Computed values

aluminum was studied in PET-OMAD, Reuss's bound at 300 K (on a structure that the potential relaxed and DFT didn't), where its Reuss bulk modulus at 300 K by a learned potential equals 73 GPa. In the lab, Al (Fm-3m) shows a bulk modulus of 76 GPa (fcc). Within a learned potential, Reuss's bound at 300 K, on a structure that the potential relaxed and DFT didn't, Cd2SiO4 in Fddd is found to have a Reuss bulk modulus at 300 K by a learned potential of 123.5 GPa. Experimentally, Cd2SiO4 (Fddd) has a bulk modulus of 119.2 GPa (single crystal, 298 K, single-crystal X-ray diffraction in a diamond-anvil cell to 9.51 GPa). CaZn in Pm-3m was studied in PET-OMAD, Reuss's bound at 300 K, on a structure that the potential relaxed and DFT didn't, where its Reuss bulk modulus at 300 K by a learned potential equals 34.9 GPa. Y2WOs3Al8 in Cmcm was studied in a learned potential, Reuss's bound at 300 K, on a structure that the potential relaxed and DFT didn't, where its Reuss bulk modulus at 300 K by a learned potential equals 133.3 GPa. Zr6RuAs2 in P-62m was studied in a learned potential, Reuss's bound at 300 K, on a structure that the potential relaxed and DFT didn't, where its Reuss bulk modulus at 300 K by a learned potential equals 130.6 GPa. hexagonal LuYSnC in P63mc was studied in a learned potential, Reuss's bound at 300 K, on a structure that the potential relaxed and DFT didn't, where its Reuss bulk modulus at 300 K by a learned potential equals 87.6 GPa. cubic MgPd6PbB in F-43m was studied in a learned potential, Reuss's bound at 300 K, on a structure that the potential relaxed and DFT didn't, where its Reuss bulk modulus at 300 K by a learned potential equals 151.6 GPa. Ni3Si7P10 in Pmm2 was studied in a learned potential, Reuss's bound at 300 K, on a structure that the potential relaxed and DFT didn't, where its Reuss bulk modulus at 300 K by a learned potential equals 113.1 GPa.